Computed values

r2SCAN+D4 predicts that ordered Cd0.4Zn0.6S0.4Te0.6 (R3m) has a calculated energy gap of 0.50 eV.
HSE06 gives Cs3Tb2Br9 (R-3c) (remark: 4f levels left out) a calculated energy gap of 5.11 eV.
HSE06 gives Cs2P3Se6 (P21/c) a calculated energy gap of 2.20 eV.
B1WC gives Ba2LaTaO6 (R-3) (+1.2% (10-10) biaxial strain) a calculated energy gap of 4.89 eV.
GW (G0W0 from r2SCAN) predicts that Bi2Te2Se (R-3m) (start: r²SCAN) has a calculated energy gap of 0.44 eV. Experimentally, it has a band gap of 0.3 eV (kawazulite, rhombohedral tetradymite-type, single crystal, 295 K, infrared reflectance with Kramers-Kronig analysis).
AM05 gives Cu3NiV4O14 (P1) (remark: doubtful: the run may have ended in a false, metastable or unconverged electronic or spin state) a calculated energy gap of 0.00 eV.
HSE06 predicts that C6H8N2O3S (P21/c) has a calculated energy gap of 4.40 eV.
HSE06 gives HgScTc2O8 (P-3m1) a calculated energy gap of 0.00 eV.
LDA predicts that C6H4N2Se (P21/c) has a calculated energy gap of 3.20 eV.
r2SCAN+rVV10 predicts that Sn3SiO5 (P2/c) has a calculated energy gap of 0.47 eV.
HSE06 predicts that C4H12ORe (C2/c) has a calculated energy gap of 3.34 eV.
LAK gives Pt2NiAl3 (P-4m2) a calculated energy gap of 0.00 eV.
TASK predicts that Ba2HgAs2 (Cmc21) (-0.8% (001) biaxial strain) has a calculated energy gap of 0.76 eV.
r2SCAN predicts that a (110) slab of ScIrGa2 (Cmcm) (t_film = 11.5 Å) has a calculated energy gap of 0.00 eV.
PBEsol predicts that BaHfAs2O8 (P-3m1) (on the lattice of BaHfV2O8) has a calculated energy gap of 3.33 eV.
r2SCANh predicts that Y7Sc4AsN12 (P3m1) has a calculated energy gap of 1.17 eV.
rMS-RPBEl predicts that LaAuSe2 (C2/m) has a calculated energy gap of 1.54 eV.
HSE06 predicts that BaPdC2 (P41) has a calculated energy gap of 1.76 eV.
PBEsol predicts that MnCo2Se4 (C2/m) has a calculated energy gap of 0.00 eV.
HSE06 predicts that ordered Ag2GeS2Te0.5Se0.5 (Cm) (+2% (001) biaxial strain) has a calculated energy gap of 1.42 eV.
HSE06 gives K2ThBr8 (C2/m) a calculated energy gap of 3.15 eV.
GW (G0W0 from r2SCAN) gives Cd5OTe4 (I-4m2) (-3.6% strain along [001], no Poisson relaxation) a calculated energy gap of 1.48 eV.
r2SCAN predicts that strontium zinc oxysulfide (Cmcm) has a calculated energy gap of 2.99 eV.
HSE06 predicts that Li3Nb4VO12 (P1) has a calculated energy gap of 0.00 eV.